{"compound": "CaGaGeH(0001) surface", "space_group": "P3m1, No. 156", "method": "r²SCAN", "surface energy [J/m²]": 0.66}
{"compound": "Mn2GaGe", "space_group": "I4/mmm", "method": "r²SCAN", "formation energy [eV per atom]": -0.13}
{"compound": "KNaTeO3·3H2O", "space_group": "P31c, No. 159", "method": "r²SCAN", "electronic permittivity": 2.62, "ionic permittivity": 3.09, "refractive index": 1.62, "birefringence": 0.041, "reflectance below the gap": 0.056, "electronic polarisability [Å³ per formula unit]": 13.6}
{"compound": "CsYHgSe3", "space_group": "Cmcm, No. 63", "method": "r²SCAN+rVV10", "volume [Å³ per atom]": 30.9, "lab value": "volume = 30.65 Å³/atom (153 K, diffraction)"}
{"compound": "AgZn2InTe4", "space_group": "I-42m, No. 121", "method": "HSE06 with spin–orbit coupling", "undoped Seebeck coefficient with scattering by density of states (900 K) [μV/K]": -718}
{"compound": "BaZnGe", "space_group": "P-6m2", "method": "r²SCAN", "field gradient Vzz (Ba) [×10²¹ V/m²]": -8.47, "field gradient's asymmetry (Ba)": 0.00, "quadrupole coupling size (Ba) [MHz]": 48.3, "highest NQR line (Ba) [MHz]": 24.2, "field gradient Vzz (Zn) [×10²¹ V/m²]": 10.7, "field gradient's asymmetry (Zn)": 0.00}
{"compound": "TlCuPaSe3", "space_group": "Cmcm", "method": "r²SCAN+rVV10", "net magnetic moment [μB per atom]": 0.00}
{"compound": "Cu2CdSnTeSe3", "space_group": "Cm, No. 8", "system": "substitutional Sb impurity at the Sn site, defect formation energy minimized over growth conditions", "method": "r²SCAN+rVV10 with HSE06 band edges", "formation energy with Fermi level in mid gap [eV]": 0.72}